Calculated properties

Ga₂MnSe₄ (space group I4̄, no. 82) by r2SCAN (remark: without LO-TO splitting) -> ω_max(Γ) 247 cm-1; vs experiment: highest zone-centre phonon = 255.3 cm⁻¹ (single crystal, 295 K, polarised Raman)
S₄V₃ (space group C2/m, no. 12) by r2SCAN -> real part ε1 of the complex permittivity for 633 nm light 7.7, dielectric loss factor ε″ at 633 nm wavelength 8.6
B₆LiSi (space group Cmce, no. 64) by r2SCAN -> ΔHf -0.23 eV/atom
TiNiSi-type GePtTi, [001]–[100] shear strain: +1.5% by LDA (remark: doubtful: the average over energy may be far from the value at the Fermi level itself, and can even change the other way) -> electronic density of states near the Fermi level (within about 0.4 eV) 0.484 states/eV per atom
Bi₂La₄O₉ (space group P1, no. 1) by r2SCAN -> square of the largest thickness-shear coupling factor k 21.5 %, max. e31,f (clamped film) 1.43 C/m², maximum harvesting FOM (e31,f)²/(ε_0ε_r) 10.4 GPa
Ca4Al6O12Te (space group I-43m) by r2SCAN -> 1D u_rms(Ca) at 0 K 0.055 Å, 1D u_rms(Al) at 0 K 0.045 Å, 1D u_rms(O) at 0 K 0.062 Å, 1D u_rms(Te) at 0 K 0.047 Å
H₃PuRh (space group Pm3̄m, no. 221) by r2SCAN -> ΔHf -0.51 eV/atom
Bi0.5La0.5InO3/PbZrO3 interface on Bi0.5La0.5InO3(001) by a dielectric-dependent hybrid + spin-orbit coupling (remark: this method failed a lab check: barrier for electrons) -> conduction band offset (second layer relative to the first layer) -0.173 eV
wurtzite-stannite Cu₂S₄SiZn, neutral S vacancy, Wyckoff position 2a at (0, 0.68, 0.34), S-rich limit by r2SCAN -> ΔEf 3.03 eV
OSSrZn (space group P6₃mc, no. 186) by r2SCAN (remark: signs depend on the cell's orientation) -> piezoelectric tensor component e15 0.43 C/m², piezoelectric tensor component e31 0.43 C/m², piezoelectric tensor component e33 -0.35 C/m²
Ca2CrNbO6 (space group I4/m) by r2SCAN + spin-orbit coupling -> orbital moment per Cr atom (M ∥ c) -0.028 μ_B, Cr orbital moment for magnetization along the a axis -0.027 μ_B
Al₆Ga₂Ru (space group P6̄2m, no. 189) by PBEsol (remark: without LO-TO splitting) -> ω_max(Γ) 331 cm-1
BaLu2Se4 (space group Pnma) by HSE06 -> computed Eg 2.08 eV
Ag₂GaLa₃ (space group P4/mmm, no. 123) by r2SCAN -> main component Vzz of the EFG tensor at Ga -3.65 ×10²¹ V/m², EFG asymmetry parameter η at the Ga site 0.00, magnitude of CQ(Ga) 15.1 MHz, highest zero-field quadrupole resonance frequency of the Ga nuclei 7.55 MHz
Co₂La₂Y (space group C2/c, no. 15) by r2SCAN -> La 5d partial density of states at the Fermi level per eV per La atom 0.62, La 4f partial density of states at the Fermi level per eV per La atom 0.048, Y 4d partial density of states at the Fermi level per eV per Y atom 0.66, Co 3d partial density of states at the Fermi level per eV per Co atom 0.42
OV (space group P4/nmm, no. 129), (100) surface plane, 4.2 Å thick by HISS -> computed Eg 0.00 eV